According to DFT (r2SCAN), Zn₃TeS₂ (space group No. 24) (remark: without LO-TO splitting) has a highest zone-center phonon frequency of 323 cm-1.
At the DFT (r2SCAN) level, TiCoIrAl (space group No. 216) shows a mean Bader basin volume (Ti) of 8.8 Å³, a mean Bader basin volume (Co) of 14.1 Å³, a mean Bader basin volume (Ir) of 25.4 Å³ and a mean Bader basin volume (Al) of 5.4 Å³.
According to r2SCAN+rVV10, KCaBiCl₆ (space group No. 163) has a band centre from the valence band top (filled shells, Cl 3p) of -1.42 eV.
According to r2SCAN+rVV10, WMoS₄ (space group No. 160) has a formation energy of -1.03 eV/atom.
At the DFT (r2SCAN) level, Na₂TiP₂ (space group No. 72) shows a density-of-states mass of the electrons of 2.52 mₑ, a density-of-states mass of the holes of 1.71 mₑ, an electrons' least distance to the next band, among the states near their edge of 0.08 eV, an electron mass in the lightest direction of 1.34 mₑ, an electron mass in the heaviest direction of 3.33 mₑ and a distance from the electrons' edge to the other spin's of 0.00 eV.
At the hybrid DFT (HSE06) level, NiIr7 (space group Fm-3m) shows a formation energy of 0.00 eV/atom.
At the r2SCAN+rVV10 level, manganese silicon telluride (space group No. 163) shows a band centre from the valence band top (filled shells, Te 5p) of -2.79 eV.
Measurements on TmPO4 (I41/amd) find a C44 of 67 GPa (zircon, earlier measurement) and a C66 of 16 GPa (zircon, earlier measurement). According to AM05, zircon-type thulium phosphate has an elastic constant C33 of 385 GPa, an elastic constant C44 of 81.1 GPa and an elastic constant C66 of 22.2 GPa.
According to r2SCAN+rVV10, Pb₂AuI₇ (space group No. 2) has an elastic constant (C11) of 27.0 GPa, an elastic constant (C12) of 12.2 GPa, an elastic constant (C13) of 11.9 GPa, an elastic constant (C22) of 21.6 GPa, an elastic constant (C23) of 12.3 GPa and an elastic constant (C33) of 49.7 GPa.
According to r2SCAN+rVV10, a Ta₂O₅(100)/ML MoS₂ stack (remark: this method missed its lab check) has a static permittivity of the film's bulk crystal along the normal of 28.0 and an electronic permittivity of the film's bulk crystal along the normal of 5.12.
According to DFT (PBEsol), WPt (space group No. 129) has a lowest optical phonon at the zone centre (negative if imaginary) of 51.33 cm⁻¹, a resistivity from phonons at 300 K (in the basal plane) of 8.209 μΩ cm, a resistivity from phonons at 300 K (along c) of 29.49 μΩ cm, an electron-phonon coupling constant λ of 0.374 and an electrons' mean free path at 300 K of 10.71 nm.
At the HISS level, NiCu5 (space group Amm2) shows a density of states within about 0.4 eV of the Fermi level of 0.246 states/eV per atom.
At the DFT (r2SCAN) level, CaScS₂F (space group No. 129) (calculated at 300 K) shows a lattice thermal conductivity (a) of 8.3 W/(m K), a lattice thermal conductivity (b) of 8.3 W/(m K) and a lattice thermal conductivity (c) of 3.8 W/(m K).
According to DFT (r2SCAN), SrMnSbO₆ (space group No. 149) has a Curie temperature of 230 K, a mean field temperature of 317 K, a Curie Weiss temperature of 317 K and a magnon bandwidth of 123 meV.
At the DFT (r2SCAN) level, SrY₂Mg₃ (space group No. 123) shows a nearest neighbours (Y–Mg) of 3.30 Å and a nearest neighbours (Sr–Mg) of 3.62 Å.
At the r2SCAN shifted to the HSE06 gap level, InPuO₄(OH)₂ (space group No. 2) shows an onset of direct absorption at 1 per μm of 3.20 eV, a calculated onset above band gap of 0.18 eV, an onset of direct absorption at 10 per μm of 3.55 eV, a direct absorption at 589 nm of 0.00 per μm and an efficiency of an ideal solar cell 0.5 μm thick by direct absorption of 2.8 %.